DFT results

rocksalt zirconium nitride; DFT (r2SCAN); density of states N(E) averaged over approximately E_F ± 0.4 eV 0.320 states/eV per atom; orientationally averaged unscreened plasma frequency 8.904 eV; direction-averaged resistivity scaling figure of merit (ρ_0λ) 6.690 10⁻¹⁶ Ω m² [observed: ZrN (Fm-3m): plasma energy = 7.35 eV (film, 295 K, Drude-Lorentz fit to published optical spectra)]
MgRh7H2 (Fm-3m); DFT (PBE); density 10.42 g/cm³; signed distance to the hull of all other phases (positive above) -8 meV per atom; energy of cohesion 4.74 eV per atom; electronic DOS g(E_F) 0.79 per eV per atom
Ge3Si3N8 (Cc); PET-OMat-S (machine-learned potential); bulk modulus B 188 GPa
rhombohedral Lu3Ta2N5 (R-3m, No. 166); DFT (r2SCAN); calculated bandgap 0.00 eV
hexagonal ordered Rb0.5Na0.5NO3 (P-6m2, No. 187); DFT (r2SCAN); density 2.51 g/cm³; signed distance to the hull of all other phases (positive above) 21 meV per atom
Ni2(PO4)F (P-1); r²SCAN+U; formation energy from the elements -1.97 eV per atom
hexagonal PrPt2B (P6_222, No. 180); DFT (PBE); bulk modulus B 140 GPa
orthorhombic LiCu3O2 (Ibam, No. 72); DFT (r2SCAN); net magnetization 0.00 Bohr magnetons per atom
orthorhombic EuCrReB6 (Imm2, No. 44); DFT (PBE); shear modulus of elasticity 166 GPa; tensile modulus 402 GPa
monoclinic ZrSSe (C2/m, No. 12), ultrathin sheet, 2 ML; PET-OMAD-S+D3(BJ) (machine-learned potential); cleaving energy 0.76 J/m^2
Li2Mg2O3 (R-3m); hybrid DFT (HSE06); formation energy from the elements -2.38 eV per atom
tetragonal ScFe2Ge2 (I4/mmm, No. 139), double counting: fixed, kelvin: 600; PBEsol+DMFT at 600 K with a fixed double counting; smaller of the magnetic-ion shares of the valence and conduction band edge states in DMFT, taken as 0 when no gap exists or a wide band sets it 0.0 %
monoclinic NaBaScSi2O7 (P2_1/m, No. 11); DFT (r2SCAN); formation energy from the elements -3.20 eV per atom
monoclinic AgCrF5 (C2/c, No. 15), transition: Curie; PBE+U linear response, Monte Carlo; Curie temperature from linear response 206 K
smithsonite (ZnCO3) (R-3c); RPBE; volume 10.2 Å^3/atom [observed: volume = 9.39 Å³/atom (diffraction)]
rocksalt hafnium nitride (Fm-3m, No. 225), under biaxial strain of +3% in the (001) plane; DFT (PBE); density of states N(E) averaged over approximately E_F ± 0.2 eV 0.320 states/eV per atom; average Fermi velocity 10.25 10⁵ m/s; orientationally averaged unscreened plasma frequency 8.787 eV; ħω_p,ab 8.650 eV; Drude plasma energy ħω_p along the c axis 9.057 eV; direction-averaged resistivity scaling figure of merit (ρ_0λ) 6.885 10⁻¹⁶ Ω m² [observed: HfN (Fm-3m): plasma energy = 8.01 eV (film, 295 K, Drude-Lorentz fit to published optical spectra), plasma energy = 8.09 eV (film, 295 K, Drude-Lorentz fit to published optical spectra)]
tetragonal PrB2C2 (P4/mbm, No. 127); DFT (r2SCAN); formation energy from the elements -0.49 eV per atom
K2CoCl4 (P21/m); DFT (r2SCAN); formation energy from the elements -1.75 eV per atom
K2TeBr4 (P4/mmm); DFT (r2SCAN); volume 37.1 Å^3/atom
B11 TiCu, P = 1.5 GPa; DFT (r2SCAN); volume 14.0 Å^3/atom [observed: TiCu (P4/nmm) at ambient pressure: volume = 14.22 Å³/atom (diffraction)]
PbMoO4 (I41/amd), gap: own, wavelength: 589, thickness: 500; DFT (r2SCAN); birefringence at a wavelength of 589 nm 0.233; Abbe coefficient 14.7 [observed: PbMoO4 (wulfenite, I41/a): size of the birefringence = 0.121 (at 589 nm)]
cubic ordered BaTe0.25S0.75 (Pm-3m, No. 221); revPBE; formation energy from the elements -2.11 eV per atom
monoclinic ordered Ba1.5Sr0.5NF (Cm, No. 8); r²SCAN, of the electrons alone, at long wavelengths; refractive index (RI) 2.204; birefringence magnitude 0.230
Na2HgO2 (I4/mmm); HSE06@PBE; calculated bandgap 3.11 eV